DFT results

hexagonal Re₅Pr₁₂C₁₅ [P-62m] by DFT (r2SCAN) (remark: 4f levels left out) => calculated energy gap 0.00 eV
rhombohedral InSc₂P [R-3m] by DFT (r2SCAN) => incompressibility 73 GPa
Ru6IrAg [P4/mmm], neutral Ru-on-Ag antisite, 32-atom cell, from the pure elements by PET-OMat-S (machine-learned potential) => formation enthalpy -1.98 eV
tetragonal Bi₂PdLa [P4/nmm] by r2SCAN+rVV10 => ΔHf -0.82 eV/atom
trigonal RhNaS₂ [P-3m1] by SevenNet-0 (machine-learned potential) => ΔHf -0.73 eV/atom
trigonal MoWS₄ [P-3m1], temperature: 300 by r2SCAN+rVV10 => mean κ_lat at room temperature with no phonon–isotope scattering (r2SCAN phonon BTE) 138.76 W/m·K, relative weight of four-phonon processes in the scattering of heat-conducting phonons at room temperature (r2SCAN Boltzmann transport) 3.9 %, phonon MFP at 50% of cumulative κL at room temperature from the Boltzmann transport equation with r2SCAN 338.0 nm
tetragonal Mg₂Sr₃ [P4/mbm], strontium-site potassium (14-fold site), 1 in 24 by r2SCAN+SOC (remark: doubtful: it includes the strain energy of another functional's geometry) => substitution energy E_sub 0.50 eV
tetragonal Ag₂Fr₃Br₇ [I4/mmm] by r2SCAN+rVV10 => atomic volume 34.8 Å3/atom
monoclinic Cu₂Na₂B₁₂O₂₁ [C2/c] by hybrid DFT (HSE06) => magnitude of the largest Cu magnetic moment within atomic spheres 0.78 μB
Cu12Sb4S13 [I-43m] by BEEF-vdW => ΔHf -0.24 eV/atom [measured: formation enthalpy -929 kJ/mol, or -0.332 eV per atom (at 298 K, by electromotive force measurements)]
monoclinic Y₆SiAs₂S₃ [C2/m] by DFT (r2SCAN) => 450 nm reflectance 28 %, 550 nm reflectance 26 %, 633 nm reflectance 27 %, 650 nm reflectance 27 %
Y2Ti2Ge2N [I4/mmm] by DFT (r2SCAN) => magnetic moment 0.38 Bohr magnetons per atom